Simulation summary

* TlPd$_3$H (Pm-3m): PBEsol, quasi-harmonic to first order, at constant pressure, with the electrons' part, if any C$_p$ at 300 K (PBEsol) 119.0 J/(mol K)
* CsCl-type KI, temperature: 300: PET-OMAD, anharmonic (SCPH), at 300 K (on a structure that the potential relaxed and DFT didn't) volume at 300 K from SCPH with a machine-learned potential 39.80 A^3/atom, SCPH vibrational entropy S$_{vib}$ at 300 K (MLIP) 110.0 J/(mol K) [lab value: KI (Fm-3m): volume 43.78 Å³/atom (diffraction), standard entropy 104.35 J/(mol K) (298 K)]
* RuLaGeSi$_2$ (I4mm): PBEsol, quasi-harmonic to first order, at constant pressure, with the electrons' part, if any C$_p$ at 300 K (PBEsol) 117.0 J/(mol K)
* CuLa$_2$RbTeS$_3$ (Cmcm), element: Rb: PBEsol, harmonic PBEsol first phonon gap edge ratio (upper/lower, 1 if gapless) 1.06, phonon zero-point energy (ZPE) with the PBEsol functional 26.3 meV/atom, vibrational entropy at 298 K (PBEsol) 316.8 J/(mol K), Rb-projected mean phonon frequency from PBEsol 61 cm-1, Rb-sublattice mean force constant with the PBEsol functional 19 N/m, one-dimensional root mean square displacement of rubidium atoms at 0 K (PBEsol) 0.0583 Å
* LiPN2 (I-42d): a learned potential, harmonic, at constant volume, on a structure that the potential relaxed and DFT didn't harmonic vibrational heat capacity at T = 298 K using a machine-learning force field (MLFF) 56.0 J/(mol K)
* AlTcSi (P4/nmm): PET-OMAD, quasi-harmonic to first order, at constant pressure (on a structure that the potential relaxed and DFT didn't) MLIP-predicted specific heat at constant pressure at 300 K 65.1 J/(mol K)
* fcc Ca (Fm-3m): PET-OMAD-S (machine-learned potential) mean coefficient of linear thermal expansion at T = 300 K 20.97 ppm/K, Grüneisen parameter at 300 K 1.117, constant-pressure heat capacity (Cp) at 300 K 24.82 J/(mol K), entropy at 298.15 K 41.72 J/(mol K) [lab value: linear thermal expansion coefficient 22.5 10⁻⁶/K (298 K), Grüneisen parameter 1.2, heat capacity 26 J/(mol K) (298 K), standard entropy 41.63 J/(mol K) (α, 298 K)]
* NiNaKF$_6$ (F-43m), temperature: 300: self-consistent phonons (a learned potential corrected by PBEsol, on DFT's structure as the potential relaxed it when warm) SCPH phonon entropy at 300 K using a machine-learned potential corrected to PBEsol 254.7 J/(mol K), T$_{min}$ for dynamical stability (SCPH, PBEsol-corrected MLIP) 310 K
* zircon-type LuPO4 (I41/amd): GGA-PBEsol frequency of the lowest Γ-point optical mode (negative values denote imaginary frequencies) 112.5 cm-1, mean coefficient of linear thermal expansion at T = 300 K 4.533 ppm/K, CTE perpendicular to c at 300 K 4.163 ppm/K, linear expansion coefficient α$_{∥c}$ at 300 K 5.272 ppm/K, Grüneisen parameter at 300 K 0.859, constant-pressure heat capacity (Cp) at 300 K 100.98 J/(mol K) [lab value: linear thermal expansion coefficient 6.2 10⁻⁶/K (zircon, 293 to 1273 K, dilatometer), linear thermal expansion coefficient 6 10⁻⁶/K (in the basal plane, 298 to 1273 K, high-temperature powder XRD), linear thermal expansion coefficient 7.25 10⁻⁶/K (zircon, along c, 298 to 1273 K, high-temperature XRD), heat capacity 99.72 J/(mol K) (298.15 K, fit to adiabatic and drop calorimetry)]
* TiAl (P-3m1): GGA-PBEsol frequency of the lowest Γ-point optical mode (negative values denote imaginary frequencies) 123.2 cm-1, mean coefficient of linear thermal expansion at T = 300 K 10.44 ppm/K, CTE perpendicular to c at 300 K 8.829 ppm/K, linear expansion coefficient α$_{∥c}$ at 300 K 13.67 ppm/K, Grüneisen parameter at 300 K 1.428, constant-pressure heat capacity (Cp) at 300 K 47.28 J/(mol K) [lab value: TiAl (P4/mmm): linear thermal expansion coefficient 10.8 10⁻⁶/K (298 K), linear thermal expansion coefficient 11 10⁻⁶/K (296 to 1273 K), heat capacity 48.6 J/(mol K); TiAl (γ, P4/mmm): linear thermal expansion coefficient 11 10⁻⁶/K (polycrystal, 300 K)]
* Al$_2$CuPt (P-6m2): PET-OMAD-S (machine-learned potential) frequency of the lowest Γ-point optical mode (negative values denote imaginary frequencies) 87.09 cm-1, mean coefficient of linear thermal expansion at T = 300 K 13.59 ppm/K, CTE perpendicular to c at 300 K 12.17 ppm/K, linear expansion coefficient α$_{∥c}$ at 300 K 16.43 ppm/K, Grüneisen parameter at 300 K 1.856, constant-pressure heat capacity (Cp) at 300 K 94.36 J/(mol K)
* Na5Co2S5 (I4mm): PBEsol+DMFT at 600 K with a fixed double counting proportion of states on the magnetic ions at the poorer edge of the DMFT band gap, defined as 0 if the gap is absent or set by a broad band 0.0 %, electronic heat capacity coefficient by DMFT 32 mJ/(mol K²)